Computed values

With hybrid DFT (HSE06), we obtain for CaO a calculated electronic band gap of 5.32 eV. Experimentally, it has a band gap of 7.0 eV.
With hybrid DFT (HSE06), we obtain for AuSbSe [Pca2₁] a calculated minimum direct band gap of 0.95 eV.
Calculations on SrFeIrO6 [P312] with r²SCAN+U shifted to the HSE06 gap yield a long-wavelength index of refraction of 2.64, an ion-clamped dielectric constant of 6.99, an index of refraction at 589 nm of 3.20, a birefringence in the long-wavelength limit of 0.565, a Δn(589 nm) of 1.205 and a photon energy hν at the 1 per micron onset of direct absorption of 1.84 eV.
With r²SCAN+rVV10, we obtain for Na₃TbTm₂Te₆ [C2/m] (remark: 4f levels left out) an energy above the hull (EAH) of 1 meV/atom, a ρ_calc of 6.03 g/cc and a formation energy per atom including spin-orbit coupling of -1.539 eV per atom.
With r²SCAN+rVV10, we obtain for Cd₂As₃I [C2/c] (remark: without LO-TO splitting) a top zone-centre optical mode of 265 cm⁻¹.
With PET-OMAD-S+D3(BJ) (machine-learned potential), we obtain for SbOCl₂Br [C2/m] (remark: without LO-TO splitting) a top zone-centre optical mode of 746 cm⁻¹.
Calculations on Au₂Zn₈Ga [C2/m] with DFT (r2SCAN) yield a reflectivity for light of wavelength 450 nm of 76 %, a reflectivity for light of wavelength 550 nm of 80 %, a reflectivity for light of wavelength 633 nm of 82 % and a reflectivity for light of wavelength 650 nm of 82 %.
With hybrid DFT (HSE06), we obtain for a Cr dopant on a Si site in spinel Si₃N₄ (site 8a at 0.12 0.12 0.12) a (-2/-1) thermodynamic transition level above the valence band edge of 4.09 eV and a (-2/-1) thermodynamic transition level below the conduction band edge of 0.66 eV.